Calculated properties

* κ-aluminum oxide: r2SCAN meta-GGA (remark: without LO-TO splitting) maximum zone-center phonon frequency (no LO-TO splitting) 920 cm^-1; vs expt.: Al2O3 (corundum, R-3c): highest zone-centre phonon = 751 cm⁻¹ (ceramic, Raman backscattering)
* β-silicon nitride: r2SCAN meta-GGA (remark: without LO-TO splitting) maximum zone-center phonon frequency (no LO-TO splitting) 1068 cm^-1; vs expt.: highest zone-centre phonon = 1047 cm⁻¹ (Raman)
* ZrTa3Si4Te4 (I4mm), +2.4% biaxial strain in the (001) plane: HSE06+D3(BJ) (remark: without LO-TO splitting) maximum zone-center phonon frequency (no LO-TO splitting) 419 cm^-1
* BaNd2BeO5 (P21/c): r2SCAN meta-GGA (remark: without LO-TO splitting) maximum zone-center phonon frequency (no LO-TO splitting) 799 cm^-1
* tetragonal bismuth oxide bromide: B3LYP (remark: it relaxed far from the starting structure; without LO-TO splitting) maximum zone-center phonon frequency (no LO-TO splitting) 499 cm^-1
* La1 Li1 O6 Ti2 (R3): SevenNet-l3i5 (machine-learned potential) (remark: without LO-TO splitting) maximum zone-center phonon frequency (no LO-TO splitting) 783 cm^-1
* Ca1 S3 Sn2 (P-3m1): HISS (remark: without LO-TO splitting) maximum zone-center phonon frequency (no LO-TO splitting) 270 cm^-1
* tantalum monosulfide (P6_3/mmc): HSEsol (remark: without LO-TO splitting) maximum zone-center phonon frequency (no LO-TO splitting) 407 cm^-1
* Cd3 Se2 Te3 Zn2 (R3m): Stillinger-Weber (force field) (remark: without LO-TO splitting) maximum zone-center phonon frequency (no LO-TO splitting) 293 cm^-1
* Br3 H4 N1 Sn1 (R3): DFT (PBEsol) (remark: without LO-TO splitting) maximum zone-center phonon frequency (no LO-TO splitting) 3274 cm^-1
* Mg3VO4 (P2/c), -3.6% biaxial strain in the (100) plane, other dimensions held: DFT (PBEsol) (remark: without LO-TO splitting) maximum zone-center phonon frequency (no LO-TO splitting) 634 cm^-1
* Zn3S2Te (P63mc): r2SCAN meta-GGA (remark: without LO-TO splitting) maximum zone-center phonon frequency (no LO-TO splitting) 335 cm^-1
* gillardite (Cu3Ni(OH)6Cl2): r²SCAN+U (remark: without LO-TO splitting) maximum zone-center phonon frequency (no LO-TO splitting) 3490 cm^-1
* Cd2 Cs1 Rb1 Sb2 (P4mm): PET-MAD-S 1.6 (machine-learned potential) (remark: without LO-TO splitting) maximum zone-center phonon frequency (no LO-TO splitting) 136 cm^-1
* Al1 Cu2 Sc3 (P4/mmm): DFT (PBEsol) (remark: without LO-TO splitting) maximum zone-center phonon frequency (no LO-TO splitting) 291 cm^-1
* Ba1 O16 V8 (P-1): PBEsol+U (remark: without LO-TO splitting) maximum zone-center phonon frequency (no LO-TO splitting) 714 cm^-1
* C2 Zr3 (P-3m1), +1.5% (11-20) biaxial strain, out-of-plane dimension fixed: DFT (PBEsol) (remark: without LO-TO splitting) maximum zone-center phonon frequency (no LO-TO splitting) 563 cm^-1
* Al4 As4 In3 P3 (R3m): r2SCAN meta-GGA (remark: without LO-TO splitting) maximum zone-center phonon frequency (no LO-TO splitting) 446 cm^-1
* 6H-perovskite Ba3NiRu2O9: r²SCAN+U (remark: without LO-TO splitting) maximum zone-center phonon frequency (no LO-TO splitting) 749 cm^-1
* Pb5 Si7 (P3m1): DFT (PBEsol) (remark: without LO-TO splitting) maximum zone-center phonon frequency (no LO-TO splitting) 446 cm^-1
* Al1 In3 N6 Sc2 (C2/m): PET-OMAD-S (machine-learned potential) (remark: without LO-TO splitting) maximum zone-center phonon frequency (no LO-TO splitting) 615 cm^-1
* Mo2Ru3Al2Rh (Amm2): PET-OMat-S (machine-learned potential) (remark: without LO-TO splitting) maximum zone-center phonon frequency (no LO-TO splitting) 377 cm^-1
* Al3 Nb1 Ti2 (Cmmm): PET-OMAD-S (machine-learned potential) (remark: without LO-TO splitting) maximum zone-center phonon frequency (no LO-TO splitting) 306 cm^-1
* β-strontium imide: r2SCAN meta-GGA (remark: without LO-TO splitting) maximum zone-center phonon frequency (no LO-TO splitting) 3324 cm^-1